First-principles data

| Crystal | Symmetry | System | Method | Calculated band gap [eV] | measured |
|---|---|---|---|---|---|
| Ba2AcSbO6 | #148 | - | HSE | 5.41 | - |
| C16H8S3 | #31 | - | HSE | 2.85 | - |
| EuNi2Ga3 | #191 | - | r²SCAN | 0.00 | - |
| plutonium trioxide | #221 | - | r²SCAN | 0.00 | - |
| SrSn2P2 | #166 | - | HSE | 0.12 | - |
| C18H8N4O2 | #12 | - | DD-PBE0 | 3.69 | - |
| BaAg2SnSb2 | #164 | - | HSE | 0.00 | - |
| (100) ScAu8Ag2 surface | #12 | 21.4 Å slab | r²SCAN | 0.00 | - |
| Ti4InC2S | #187 | - | HSE | 0.00 | - |
| CuSe3Br | #53 | - | HSE | 1.94 | CuSe3Br (phase not stated): optical gap 2.0 eV (single crystal, 298 K, approximate value, spectral reflectance) |
| L10 CoNi | #123 | 1/1 superlattice | GW (G0W0@PBEsol) | 0.00 | - |
| TiInC | #129 | - | r²SCAN | 0.00 | - |
| Cr3Rh3Ir2 | Immm | - | r²SCAN | 0.00 | - |
| CaPb2O2Cl2 | #12 | - | HSE | 3.45 | - |
| CaMg2PAs | #156 | - | rSCAN | 1.71 | - |
| K3Tl2InI6 | C2/m | - | r2SCAN+rVV10 | 2.91 | - |
| Cs3AuIBr | #11 | - | r2SCAN+rVV10 | 0.79 | - |
| Pt2Te | P63/mmc | - | HISS | 0.00 | - |
| WCo2GeSi2 | P4mm | - | HISS | 0.00 | - |
| Pb4HgTe5 | #139 | - | HSE | 0.00 | - |
| GaWMoO6 | #7 | - | HSE | 1.22 | - |
| GaAl2N3 | #71 | +1.5% (010) biaxial strain | evGW0@r2SCAN | 4.35 | GaAl2N3 (alloy, P63mc): band gap 4.87 eV (film, optical transmittance and reflectance) |
| ordered ZnS0.5Se0.5 | #160 | pressurized to 1.5 GPa | r²SCAN | 2.12 | - |
| Y6Bi17HfO36 | #1 | - | HSE | 0.73 | - |